First-principles data

At the r²SCAN level, CoNi2Zn (I4/mmm) shows a formation energy from the elements of -0.06 eV per atom.

Measurements on Nb3Sn (Pm-3n) find a = 5.303 Å (diffraction) and a density of 8.92 g/cm³. According to r²SCAN, A15 Nb3Sn (Pm-3n) has an a-axis length of 5.304 Å, a crystallographic density D_x of 8.845 g/cm^3, a mean nearest-neighbour distance of 2.730 Å, a shortest Sn–neighbor distance in the first coordination shell of 2.965 Å and a maximum first-shell Sn–neighbour separation r_max of 2.965 Å.

According to r²SCAN, VRh2Pt (Ama2) has a 400–700 nm absorption cross section per volume of a sphere in water in the small-particle limit of 5.8 μm²/μm³ and a 700–1350 nm absorption cross section per volume of a sphere in water in the small-particle limit of 2.1 μm²/μm³.

According to r2SCAN+rVV10 with HSE06 band edges, the LuNiSb (110)/lanthanum hafnate (110) interface has a valence band discontinuity ΔE_v (positive if higher in LuNiSb) of 4.45 eV and a conduction band discontinuity ΔE_c (positive if higher in LuNiSb) of -1.11 eV.

According to MS-PBEl, rubidium hafnium chloride (10-11) (R-3) (11.6 Å film) has a VBM depth below vacuum of 7.05 eV.

At the r2SCAN+rVV10 level, AgAuBr2Cl2 (C2/c) shows an electron effective mass m* of 1.00 m0.

According to r2SCAN+rVV10 with HSE06 band edges, the AlGaAs2 (100) [zincblende (110)]/InGaP2 (100) [zincblende (110)] interface (remark: not checked against measurements) has a valence band discontinuity ΔE_v (positive if higher in AlGaAs2) of 0.13 eV and a conduction band discontinuity ΔE_c (positive if higher in AlGaAs2) of 0.10 eV.

According to r2SCAN+rVV10 shifted to the HSE06 gap, Fr2HgPo2 (C2/m) has a n_∞ of 2.41, an ε_∞ of 5.83, an index of refraction n for 589 nm light of 2.90, a long-wavelength refractive-index anisotropy of 0.683, a birefringence at 589 nm of 1.117 and a lowest photon energy with direct absorption coefficient α_dir ≥ 1 μm⁻¹ of 1.97 eV.

At the r²SCAN level, ScRuSn2 (Cmcm) shows a crystallographic density D_x of 7.86 g/cm^3, an E_compound − E_competing phases of 51 meV atom⁻¹, a cohesive energy of 4.65 eV per atom and a DOS(E_F) of 0.40 per eV per atom.

At the r²SCAN level, NaLaTc2O8 (I-4) shows a Tc–O nearest-neighbor distance of 1.77 Å, a La–O nearest-neighbor distance of 2.49 Å and a Na–O nearest-neighbor distance of 2.52 Å.

At the r2SCAN+rVV10 level, La4Bi2S9 (Pnma) shows a convex hull distance ΔE_hull of 13 meV atom⁻¹, a cohesive energy of 5.15 eV per atom, a crystallographic density D_x of 5.67 g/cm^3 and an E_form (SOC) of -1.793 eV per atom.

At the r²SCAN level, LaMgPH2 (P4mm) shows an average volume per atom of 17.4 Å³ per atom.

According to r2SCAN+DMFT at 600 K with a fixed double counting, MoCo (Cmme) (double counting: fixed, bands: r2scan, kelvin: 600) has a magnetic-ion contribution to the states at the poorer edge of the DMFT gap (0 if there is no gap or a wide band sets it) of 0.00 %.

Experimentally, BiInO3 (Pnma) has a volume of 13.99 Å³/atom (diffraction). According to r²SCAN, bismuth indate (Pnma) has an average volume per atom of 13.7 Å³ per atom.

At the r2SCAN+U level, SrNi2F6 (P-31m) shows a mean onsite force constant of the strontium atoms of 122 N/m, a mean onsite force constant of the nickel atoms of 246 N/m and a mean onsite force constant of the fluorine atoms of 110 N/m.

According to r²SCAN, MgCr2Pd9 (P4/mmm) has a worst-axis resistivity scaling figure of merit ρ_0 × λ of 17.2 ×10⁻¹⁶ Ω m².

According to LDA, CsRb2Cl3 (P-3m1) (remark: without LO-TO splitting) has a highest-frequency Γ mode without LO–TO splitting of 165 cm-1.

At the r2SCAN+rVV10 level, Rb2KHTe (P4/mmm) shows an energy spacing of the two uppermost valence bands of 0.05 eV.

According to HSE06, rhombohedral caesium germanium bromide has a calculated E_g of 1.53 eV.

According to r2SCAN+rVV10, Mg10AuBi4 (I4/m) has a C16 of 3.4 GPa.

At the r²SCAN level, ordered Ba0.5Ca0.5AgIn (P-3m1) shows a spectral width of the hyperbolic regime of 0.00 eV and an avg. Im ε_inter for λ from 800 to 2500 nm of 26.

At the MS0 level, BaSrAu (P2/m) shows a calculated E_g of 0.00 eV.

According to r2SCAN+rVV10, Tl2PbNb2O7 (C2/m) has an energy spacing of the two uppermost valence bands of 0.25 eV.

According to HSE06, BaSr2IrO6 (P21/c) has a calculated E_g of 2.23 eV.

At the r2SCAN + spin-orbit coupling level, conduction-band electrons in AgCuHgSiS4 (I-4) (remark: The undoped crystal's own electrons and holes change the coefficient by 10 μV/K or more up to 10¹⁸ per cm³ at 900 K, and the second set's often at heavier doping and lower temperature too. Those values hang on the gap, and on giving electrons and holes the same relaxation time. r2SCAN usually makes a gap too narrow. HSE06 gives these bands a gap of 1.45 eV) shows a maximum S²σ/τ at 300 K of 6.0 ×10¹⁰ W/(m K² s), a maximum S²σ/τ at 600 K of 17 ×10¹⁰ W/(m K² s) and a maximum S²σ/τ at 900 K of 30 ×10¹⁰ W/(m K² s).

As measured, Gd2Ge2O7 (phase not stated) has a refractive index of 1.922. At the r2SCAN shifted to the HSE06 gap level, gadolinium pyrogermanate (C2/m) shows a refractive index at 589 nm at 5° to the c axis of 1.79, a refractive index n along [010] at λ = 589 nm of 1.82 and a principal refractive index at 589 nm (axis close to the bc-plane normal) of 1.84.

At the PBE0 level, germanium incorporated on the zirconium sublattice next to silicon incorporated on the zirconium sublattice in baddeleyite (zirconium oxide) (remark: a level of Ge_Zr–Si_Zr may be missing) shows a (0/+1) thermodynamic transition level above the valence band edge of 1.22 eV and a (-2/0) thermodynamic transition level above the valence band edge of 4.02 eV.

At the SG4 level, Cd2CuInSe4 (Cm) shows a maximum zone-centre phonon frequency ω_max of the modelled cell of 203.6 cm-1.

At the r²SCAN level, RbTcF6 (R-3m) shows a hole effective mass in the ab plane of 9.7 m0 and a c-axis hole effective mass of 14 m0.

According to r2SCAN+rVV10, Sn7Te2Cl10 (1-10) (P1) has a surface energy of 0.18 J/m².

At the r²SCAN level, TiAl3-type VPt3 shows a Fermi-level density of states of 0.72 per eV per atom.

As measured, Ga2Se3 (phase not stated) has a band gap of 1.9 eV. According to evGW@r2SCAN, digallium triselenide (P61) has a calculated E_g of 2.54 eV.